Simulation summary

compound	symmetry	system	method	remark	result	observed
ZnGeAs2	P-4m2	at 300 K	DFT (r2SCAN)	-	a-axis lattice thermal conductivity 28 W/mK; b-axis lattice thermal conductivity 28 W/mK; lattice part of the thermal conductivity along c 22 W/mK	ZnGeAs2 (I-42d): thermal conductivity = 11 W/(m K) (300 K); ZnGeAs2 (chalcopyrite, I-42d): thermal conductivity = 0.114 W/(cm K)
scandium sulfide Sc<sub>3</sub>S<sub>4</sub>	Cmmm, No. 65	-	DFT (r2SCAN)	-	DOS at the Fermi level 0.26 per eV per atom	-
Ba6RhS2I3	C2/m	-	r2SCAN+rVV10	-	magnetization M 0.15 μB/atom	-
AgGa<sub>14</sub>Al intermetallic	P4/mmm, No. 123	-	DFT (r2SCAN)	-	spectral reflectance R(λ) at 450 nm 92 %; spectral reflectance R(λ) at 550 nm 92 %; spectral reflectance R(λ) at 633 nm 92 %; spectral reflectance R(λ) at 650 nm 92 %	-
scandium indium nitride Sc<sub>4</sub>In<sub>3</sub>N<sub>7</sub>	I4/mmm, No. 139	-	WC	-	atomic volume 11.8 Å3/atom	-
indium neptunium bromide InNpBr<sub>4</sub>	C2/c, No. 15	-	r2SCAN+rVV10	-	magnetization M 0.67 μB/atom	-
sodium beryllium arsenide NaBeAs	P6<sub>3</sub>/mmc, No. 194	T = 600 K	DFT (r2SCAN)	-	50% thermal conductivity accumulation frequency 99 cm^-1; 90% thermal conductivity accumulation frequency 233 cm^-1	-
IrNi<sub>5</sub> intermetallic	P-62m, No. 189	-	DFT (PBEsol)	-	magnetization M 0.64 μB/atom	-
potassium cadmium oxide K<sub>4</sub>CdO<sub>3</sub>	Imm2, No. 44	-	hybrid DFT (HSE06)	-	calculated band gap 2.61 eV	-
Cu3AuGaAl3O8	R-3m	N on O's site	the study of a defect (r2SCAN, against HSE06's band edges)	-	ΔH<sub>f</sub> of the defect at E<sub>F</sub> = E<sub>VBM</sub> + E<sub>g</sub>/2 in its most favorable growth limit 3.20 eV	-
TlLaGeSe<sub>4</sub>	Pbca, No. 61	La antisite on the Ge site (La<sub>Ge</sub>), under the most favorable growth conditions for the defect	r2SCAN+rVV10 with HSE06 band edges	-	defect formation energy at the valence band maximum (q = +1) 2.17 eV; defect formation energy at the valence band maximum (q = 0) 2.58 eV; defect formation energy at the valence band maximum (q = -1) 3.27 eV	-
Y<sub>3</sub>Ru<sub>2</sub>Rh intermetallic	Cmmm, No. 65	-	DFT (r2SCAN)	-	small-sphere absorption in water over the 400–700 nm range 20 μm²/μm³; small-sphere absorption in water over the 700–1350 nm range 7.9 μm²/μm³	-
Rb2SrCdCl6	Fm-3m	-	DFT (PBEsol)	without LO-TO splitting	top zone-centre optical mode 289 cm^-1	-
fcc Sn	-	(100) surface plane, Sn termination above Sn	DFT (r2SCAN)	-	work function 4.19 eV	Sn (I41/amd): work function = 4.4 eV ((100) face)
Cs4AgSb2Cl12	R-3m	-	r2SCAN+rVV10	-	atomic volume 30.2 Å3/atom	-
natisite-type Li<sub>2</sub>TiSiO<sub>5</sub>	-	holes	HSE06 with spin–orbit coupling	-	thermoelectric power at 600 K and a carrier density of 1e+18 cm⁻³ 649 uV/K; thermoelectric power at 600 K and a carrier density of 1e+19 cm⁻³ 452 uV/K; thermoelectric power at 600 K and a carrier density of 1e+20 cm⁻³ 259 uV/K; thermoelectric power at 600 K and a carrier density of 1e+21 cm⁻³ 110 uV/K	-
K<sub>4</sub>U<sub>3</sub>Si<sub>4</sub>O<sub>17</sub>	C2/m, No. 12	-	r2SCAN+U	-	E<sub>hull</sub> 11 meV per atom; mass per unit volume 4.35 g/cm^3	-
barium indium oxide BaIn<sub>2</sub>O<sub>4</sub>	P2<sub>1</sub>/m, No. 11	O self-interstitial (O<sub>i</sub>)	hybrid DFT (HSE06)	-	(2+/0) defect level above the top of the valence band 0.76 eV; (2+/0) defect level below the bottom of the conduction band 2.95 eV; (0/−) defect level above the top of the valence band 2.47 eV; (0/−) defect level below the bottom of the conduction band 1.23 eV; (−/2−) defect level above the top of the valence band 2.77 eV; (−/2−) defect level below the bottom of the conduction band 0.93 eV	-
half-Heusler NbCoSb	F-43m, No. 216	-	DFT (r2SCAN)	-	atomic volume 17.5 Å3/atom	-
Bi6ZnO8(SO4)2	C2	-	DFT (r2SCAN)	-	effective e<sub>33</sub> along the optimum direction 1.29 C m⁻²; maximum d<sub>33</sub> over all directions 13.6 pC/N; maximum shear piezoelectric coefficient d 21.6 pC/N; hydrostatic piezoelectric strain coefficient (magnitude) 15.8 pC/N; maximum g<sub>33</sub> over all directions 60.7 mV m/N; square of the maximum thickness-mode electromechanical coupling factor 7.9 %	-
magnesium cadmium neptunium oxide MgCd<sub>2</sub>NpO<sub>6</sub>	P2<sub>1</sub>/c, No. 14	-	DFT (r2SCAN)	-	spacing between the uppermost valence band and the next one of like spin 0.00 eV; splitting between the highest spin-up and highest spin-down valence states 0.30 eV	-
4H-AlN	P6<sub>3</sub>mc, No. 186	-	hybrid DFT (HSE06)	-	formation energy -1.50 eV per atom	AlN (wurtzite, P63mc): formation enthalpy = -1.65 eV/atom (300 K)
Mg<sub>3</sub>Al intermetallic	I4/mmm, No. 139	-	DFT (r2SCAN)	-	ρλ figure of merit along the worst transport axis 9.38 ×10⁻¹⁶ Ω m²	-
HfSbSe<sub>4</sub>	C2/m, No. 12	-	r2SCAN+rVV10	metallic, and in good metals electrons carry most of the heat	B/G 1.64; longitudinal wave velocity 2.98 km/s; v<sub>t</sub> 1.73 km/s; mean acoustic wave velocity 1.92 km/s; characteristic Debye temperature Θ 192 K; theoretical minimum κ<sub>L</sub> 0.41 W/mK	-
BiRuO4	Cmcm	-	DFT (r2SCAN)	-	formation energy -1.18 eV per atom	-
BiMoO<sub>4</sub>F	C2/m, No. 12	-	DFT (r2SCAN)	-	abs(C<sub>Q</sub>) for Mo 1.81 MHz; highest-frequency Mo NQR line 0.481 MHz; electric field gradient V<sub>zz</sub> at F 7.93 ×10²¹ V/m²; fluorine electric field gradient (EFG) asymmetry parameter 0.23	-
titanium iron nickel antimonide Ti<sub>2</sub>FeNiSb<sub>2</sub>	R3m, No. 160	(10-11) surface plane, Fe termination above Ti, from the bulk band edges	hybrid DFT (HSE06)	-	CBM depth below vacuum 2.50 eV	-
HgZn4STe4	Imm2	-	hybrid DFT (HSE06)	-	formation energy -0.57 eV per atom	-
rutile TiO<sub>2</sub>	P4<sub>2</sub>/mnm, No. 136	temperature: 300	Boltzmann equation in r2SCAN	-	mean ratio of phonon line width to phonon frequency at 300 K (DFT-BTE, r2SCAN) 20.30 %	-
ordered Mg<sub>1.5</sub>Cd<sub>0.5</sub>BeTe<sub>3</sub>	Cm, No. 8	-	optPBE-vdW	-	formation energy -0.63 eV per atom	-
VSn<sub>2</sub>S<sub>4</sub>Se<sub>2</sub>	C2/m, No. 12	sheet, 1-layer	HSE06+D3(BJ)	-	maximum atom-resolved spin moment 1.092 μB	-
Magnéli phase V<sub>4</sub>O<sub>7</sub>	-	-	B3LYP	-	spin moment at the V site 1.48 μB	-